Compound	Space group	Case	Theory	Remark	Result	measured
P(010) [Cmce] covered by Ag(111) [Fm-3m]	-	-	r2SCAN+rVV10 with HSE06 band edges	this method failed a lab check: a barrier's change between two metals on one substrate	electron barrier height 0.246 eV; hole barrier height 0.147 eV	-
Cs₂CaNb₆Cl₁₈ (cesium calcium niobium chloride)	R-3, no. 148	-	r2SCAN+rVV10	-	occupation n_5p per Cs atom 6.0; cesium 5p band centre (filled states only, valence band top at zero) -8.33 eV; occupation n_4d per Nb atom 3.8; niobium 4d band centre (filled states only, valence band top at zero) -3.10 eV; occupation n_3p per Cl atom 5.4; chlorine 3p band centre (filled states only, valence band top at zero) -4.27 eV	-
ordered ZrZnGa₀.₅Al₀.₅	P-6m2, no. 187	-	r²SCAN	-	main component Vzz of the EFG tensor at Zr -10.6 ×10²¹ V/m²; ηQ(Zr) 0.00; Zr quadrupolar coupling constant CQ (absolute value) 45.3 MHz; highest zero-field quadrupole resonance frequency of the Zr nuclei 13.6 MHz; main component Vzz of the EFG tensor at Ga 5.35 ×10²¹ V/m²; ηQ(Ga) 0.00	-
Sr₃Rh₄Ge₄ (strontium rhodium germanide)	I-43m, no. 217	-	r²SCAN	-	average volume per atom 21 Å3/atom	-
ordered In₂Se₀.₅S₂.₅	Pmmn, no. 59	p-type transport	r2SCAN + spin-orbit coupling	The undoped crystal's own electrons and holes change the coefficient by 10 μV/K or more up to 10¹⁹ per cm³ at 900 K, and the second set's often at heavier doping and lower temperature too. Those values hang on the gap, and on giving electrons and holes the same relaxation time. r2SCAN usually makes a gap too narrow. HSE06 gives these bands a gap of 1.27 eV	S (300 K, doping 1e+18 cm⁻³) 566 μV K⁻¹; S (300 K, doping 1e+19 cm⁻³) 369 μV K⁻¹; S (300 K, doping 1e+20 cm⁻³) 187 μV K⁻¹; S (300 K, doping 1e+21 cm⁻³) 74 μV K⁻¹	-
hexagonal OZr	-	-	BLYP	-	average volume per atom 14 Å3/atom	OZr (Fm-3m): volume = 12.33 Å³/atom (diffraction)
Li2ZnSnSe4	Pc	Sn vacancy, in the growth that favours it most	r2SCAN with HSE06 band edges	-	formation energy at the VBM for charge state -4 11.03 eV	-
ordered Sr₀.₇₅Ca₀.₂₅VO₃	Cm, no. 8	-	r2SCAN+U	-	electron effective mass along [100] 0.80 mₑ; electron effective mass perpendicular to the ab plane 18 mₑ	-
stillwellite-type BO₅PSr(10-10) slab	-	outermost layer O (out of SrPO), subsurface O, SrP (out of SrPO) and O	r²SCAN	-	calculated energy gap at the surface 5.62 eV	-
Mg₂OS₃Sn	Cm, no. 8	-	GGA-PBEsol	-	vt (polycrystal) 2.163 km/s; elastic Debye temperature θD 260.9 K	-
Pt(111) contact to single-layer PtSe₂	-	-	r2SCAN+rVV10	-	ideal work of separation (unrelaxed) 1.49 J/m²; monolayer–substrate separation 2.30 angstrom; work function Φ of the contact 5.83 eV; vacuum level with the sheet relative to that without it -0.699 eV	-
ordered AgTa₀.₅Nb₂.₅O₈	P1, no. 1	-	GGA-PBEsol	-	orientationally averaged effective hole mass (harmonic average) 2.138 mₑ; shear modulus (VRH average) 43.36 GPa; Young's modulus (Voigt–Reuss–Hill average) 117.0 GPa; Hill-averaged Poisson ratio 0.349; longitudinal wave velocity of the polycrystalline aggregate 5.469 km/s	-
CuHg2InSe4	I-4	+1% biaxial strain in the (001) plane, other dimensions held	GGA-PBEsol	-	wavenumber of the lowest-lying optical phonon at the Brillouin zone centre (negative if imaginary) 31.05 cm^-1	-
Bi₃CoO₇ (bismuth cobalt oxide)	Ama2, no. 40	-	r²SCAN	-	r2SCAN gap without SOC 0.40 eV	-
La-Ir-Al compound LaIr₂Al₅	Immm, no. 71	-	r²SCAN	-	optical dielectric constant (real part, 633 nm) -4.1; imaginary relative permittivity (2nk) at 633 nm 15	-
ordered Mg₀.₅Cd₀.₅Te₀.₂₅Se₀.₇₅	C2, no. 5	-	r2SCAN+rVV10	-	calculated smallest valence-to-conduction band separation at the same k-point 1.97 eV; calculated Eg^SOC 1.82 eV	-